Experimental results

composition, source, unit cell volume [Å³]
"TaSnS2 (P63/mmc, Z = 2, diffraction)", measured, 164
"Ti3P (Ti3P type (tP32), P42/n, 32 atoms per cell)", measured, 495
"Ag3AuSe2 (I4132, 48 atoms per cell, powder X-ray diffraction)", measured, 988
"ThOS (PbFCl type, P4/nmm, 6 atoms per cell)", measured, 106
"OsS2 (Pa-3, 12 atoms per cell)", measured, 178
"MgPH13O9 (R3, hexagonal axes, Z = 3, 108 K, diffraction)", measured, 614
"Gd3Co (Pnma, 16 atoms per cell, diffraction)", measured, 425
"GdNi (Cmcm, Z = 4, diffraction)", measured, 165
"AuCl2 (P-1, Z = 4, diffraction)", measured, 304
"C22H18Cl2N2Pd (P-1, 45 atoms per cell, 200 K, diffraction)", measured, 474
"MgCr2O4 (H1_1 (spinel type), Fd-3m, 56 atoms per cell, diffraction)", measured, 576
"Th2BPO8 (P21/c, 48 atoms per cell, diffraction)", measured, 538
"Fe5Si3 (hexagonal P6_3/mcm, P63/mcm, Z = 2, 298 K, zero-pressure value of quadratic fit to compression data, ADXRD in DAC)", measured, 187
"TiS2 (P-3m1, 3 atoms per cell, diffraction)", measured, 57
"BeB2H8 (I41cd, Z = 16, diffraction)", measured, 1690
"Ba2InOsO6 (Fm-3m, 40 atoms per cell, 295 K, powder X-ray diffraction)", measured, 556
"SiO2 (P41212, 12 atoms per cell, diffraction)", measured, 171
"C12H8CoN2O4 (Imm2, Z = 2, 293 K, diffraction)", measured, 676
"PtMnSb (C1b, F-43m, Z = 4, bulk)", measured, 238
"PaIr3 (Pm-3m, 4 atoms per cell, X-ray powder diffraction)", measured, 66
"Be2V (C14, P63/mmc, Z = 4)", measured, 119
"CeSnPt (Pna21, 12 atoms per cell, diffraction)", measured, 277
"FeBe12 (ThMn12 type, I4/mmm, Z = 2)", measured, 223
"Ba2Ti13O22 (Cmce, 148 atoms per cell, diffraction)", measured, 1660
"SrMnO3 (4H hexagonal, P63/mmc, 20 atoms per cell, X-ray powder diffraction)", measured, 234
"KInS2 (TlSe type, I4/mcm, Z = 4, normal conditions)", measured, 403
"PtGa2 (cubic, Fm-3m, Z = 4)", measured, 208
"Ag3CN3SO6 (P-1, 28 atoms per cell, 293 K, diffraction)", measured, 395
"Rb2SiS3 (C2/m, 24 atoms per cell, 296 K, diffraction)", measured, 708
"SiO2 (β-quartz, P6222, 9 atoms per cell, high-temperature phase, listed with 575 C)", measured, 118
"MgPr (CsCl type, Pm-3m, 2 atoms per cell, 298 K)", measured, 59
"C6H2NF5 (Cc, 56 atoms per cell, 100 K, diffraction)", measured, 604